Computed values

[HSE06 with spin–orbit coupling] TeSe2 (R-3m), electrons: highest power factor normalised by the relaxation time at 300 K with a Seebeck coefficient of magnitude no less than 100 microvolts per K = 1.2 ×10¹⁰ W/(m K² s), highest power factor normalised by the relaxation time at 600 K with a Seebeck coefficient of magnitude no less than 100 microvolts per K = 3.6 ×10¹⁰ W/(m K² s)
[r²SCAN] K2B12F12 (C2/c): average volume of potassium atoms by Bader partitioning = 20.8 Å3, average volume of boron atoms by Bader partitioning = 5.7 Å3, average volume of fluorine atoms by Bader partitioning = 17.1 Å3
[PET-MAD-S 1.6 (machine-learned potential)] ordered Sn0.1Ge0.3Si0.6 (No. 44), +3% (100) biaxial strain: lowest zone-centre optic mode frequency (negative when imaginary) = 62.34 cm⁻¹
[r²SCAN+rVV10] KPbSbBr6 (P-31c): ΔE_hull = 43 meV atom⁻¹, cohesive energy per atom = 2.81 eV/atom, density = 4.25 g/cc, ΔE_f with SOC = -1.025 eV/atom
[r²SCAN] SrGeO2S (No. 63): distance between the nearest germanium and oxygen atoms = 1.87 Å, distance between the nearest germanium and sulfur atoms = 2.21 Å, distance between the nearest strontium and oxygen atoms = 2.67 Å
[r²SCAN] Cu3Sr3Si (No. 12): N_4d(E_F) of Sr in states/(eV·Sr atom) = 0.52, N_3d(E_F) of Cu in states/(eV·Cu atom) = 0.072, N_3p(E_F) of Si in states/(eV·Si atom) = 0.44
[r²SCAN] NiFe3P4 (No. 6): ħω_p = 2.39 eV, rms Fermi velocity ⟨v_F²⟩^(1/2) = 3.19 ×10⁵ m/s, ρλ = 31.1 ×10⁻¹⁶ Ω m², minimum plasma frequency = 2.20 eV, largest intraband plasma frequency = 2.58 eV, figure of merit ρλ along the optimal transport axis = 28.4 ×10⁻¹⁶ Ω m²
[r²SCAN shifted to the HSE06 gap] V2Zn2BaO8 (No. 148): photon energy at which the direct absorption coefficient reaches 1 μm⁻¹ = 4.75 eV, calculated absorption threshold measured from the band-gap energy = 0.05 eV, photon energy at which the direct absorption coefficient reaches 10 μm⁻¹ = 4.79 eV, linear absorption coefficient (direct transitions, 589 nm) = 0.00 per μm, limiting efficiency of a 0.5-micrometre-thick solar cell based on the direct absorption spectrum = 0.0 %
[r²SCAN] Mg3Pd12In (P4/mmm): G = 42.0 GPa, tensile modulus = 115 GPa, Poisson ratio = 0.37, density = 9.88 g/cc, bulk modulus under hydrostatic loading = 148 GPa, universal anisotropy factor A_U = 1.8
[r²SCAN] SnCu4Ca2Sb3 (No. 115): N_3d(E_F) of Ca in states/(eV·Ca atom) = 0.18, N_3d(E_F) of Cu in states/(eV·Cu atom) = 0.13, N_5s(E_F) of Sn in states/(eV·Sn atom) = 0.14, N_5p(E_F) of Sn in states/(eV·Sn atom) = 0.40, N_5s(E_F) of Sb in states/(eV·Sb atom) = 0.032, N_5p(E_F) of Sb in states/(eV·Sb atom) = 0.41
[r²SCAN] double perovskite IrCeSr2O6: magnon bandwidth = 89 meV
[r²SCAN with HSE06 band edges] Sn2O5S (No. 114), substitutional Li impurity at the Sn site, 8e (0.02, 0.29, 0.76), under optimal growth conditions for forming this defect: formation energy with the Fermi level at midgap = -0.66 eV
[r²SCAN] AuAg5 (No. 65): real relative permittivity (n² − k²) at 633 nm = -17, imaginary part of the relative permittivity at 633 nm = 1.7
[SevenNet-l3i5 (machine-learned potential)] ZnLi2GeS4 (No. 5): volume = 20.5 Å3/atom; vs expt.: ZnLi2GeS4 (Pc): volume 19.84 Å³/atom (296 K, diffraction)
[r²SCAN+rVV10] hexagonal Al5C3N(0001) on a cubic PbTiO3(100) substrate: work per unit area to separate the interface into two free surfaces = 1.62 J m-2, shortest interfacial contact distance = 1.90 Å, interface dipole (ID) = 0.00 eV
[r²SCAN shifted to the HSE06 gap] DyTm5N6 (C2/m): long-wavelength refractive index = 2.94, high-frequency relative permittivity = 8.63, refractive index at 589 nm = 3.04, static electronic birefringence = 0.001, optical birefringence at 589 nm = 0.015, photon energy at which the direct absorption coefficient reaches 1 μm⁻¹ = 1.50 eV
[r²SCAN] Zn2IrRh9 (No. 123), Mössbauer signal from 193Ir nuclei: isomer shift (IS) at the Ir site relative to Ir metal = 0.72 mm/s
[mBJ] VCo3Be2 (P-3m1): mBJ-calculated energy gap E_g = 0.00 eV
[r²SCAN] Cu2PdTi2 (No. 129): N_3d(E_F) of Ti in states/(eV·Ti atom) = 0.66, N_4d(E_F) of Pd in states/(eV·Pd atom) = 0.11, N_3d(E_F) of Cu in states/(eV·Cu atom) = 0.046
[r²SCAN+rVV10] AgS2 (No. 2): density = 4.62 g/cc, cohesive energy per atom = 3.07 eV/atom
[r²SCAN] RuSr4O6 (No. 167), neutral Sr vacancy, Wyckoff 6a, (x, y, z) = (0, 0, 0.25), Sr-rich chemical potentials: defect formation enthalpy ΔH_f = 3.94 eV
[r²SCAN with spin–orbit coupling] CdCu2GeSe2S2 (No. 5), valence-band holes (remark: The undoped crystal's own electrons and holes change the coefficient by 10 μV/K or more up to 10¹⁸ per cm³ at 600 K and up to 10¹⁹ at 900 K, and the second set's often at heavier doping and lower temperature too. Those values, of which some even have their sign reversed, hang on the gap, and on giving electrons and holes the same relaxation time. r2SCAN usually makes a gap too narrow. HSE06 gives these bands a gap of 1.18 eV): highest power factor normalised by the relaxation time at 300 K = 16 ×10¹⁰ W/(m K² s), highest power factor normalised by the relaxation time at 600 K = 46 ×10¹⁰ W/(m K² s), highest power factor normalised by the relaxation time at 900 K = 72 ×10¹⁰ W/(m K² s)
[r²SCAN+rVV10] ScK3Br6 (No. 14): 3p orbital population per K atom (occupied states) = 6.0, occupied K 3p band centre relative to the VBM = -11.69 eV, 3d orbital population per Sc atom (occupied states) = 1.5, 4p orbital population per Br atom (occupied states) = 5.6, occupied Br 4p band centre relative to the VBM = -1.00 eV
[r²SCAN] Nb2(PO4)3 (Pbcn): V_zz at the Nb nucleus = 4.24 ×10²¹ V/m², EFG asymmetry (Nb) = 0.77, magnitude of the Nb quadrupole coupling constant = 32.8 MHz, highest pure quadrupole resonance frequency of niobium = 5.19 MHz
[r²SCAN+rVV10] tetragonal RuO2(110) on a monoclinic Lu2Si2O7(010) substrate, fit 2: shortest interfacial contact distance = 2.15 Å, interface dipole (ID) = 0.0183 eV
[r²SCAN] Mn5CuLiTe8 (No. 111), wavelength: 633, thickness: 10: smallest eigenvalue of the plasma frequency tensor = 2.14 eV, plasma frequency anisotropy ω_p,mid/ω_p,max along the principal axes = 0.85, spectral width of the transparent region above the lowest plasmon frequency = 0.00 eV, R(633 nm) = 8 %, plasmonic figure of merit −ε′/ε″ at 633 nm = 0.00, L* = 44
[r²SCAN with HSE06's shift] amorphous Ta-Ti-Ge-O (cation ratio Ta:Ti:Ge = 76:14:10) (remark: a learned potential made the glass): calculated E_Tauc = 4.465 eV, refractive index at 633 nm = 2.149
[r²SCAN with HSE06 band edges] NbCuS3 (No. 62), substitutional vanadium impurity at the Nb site, growth conditions giving the lowest defect formation energy: formation energy with the Fermi level at midgap = 0.60 eV
[r²SCAN] SrRh2O4 (Pmmn), (011) surface, ending in half a plane of Rh over 2 O and Sr: calculated energy gap at the surface = 0.00 eV
[r²SCAN] V2Pt (Fmmm): total DOS at the Fermi energy calculated with SOC = 1.05 per eV per atom, binding energy per atom relative to free atoms (SOC included) = 5.19 eV/atom
[HSE06 with r²SCAN's spin-orbit shift] vertical MoSSe/MoTeS heterostructure of monolayers: calculated E_g(bottom layer) = 1.49 eV, calculated E_g(top layer) = 1.94 eV
[r²SCAN+rVV10] CdSnS2 (Amm2): lowest zone-centre optic mode frequency (negative when imaginary) = 44.32 cm⁻¹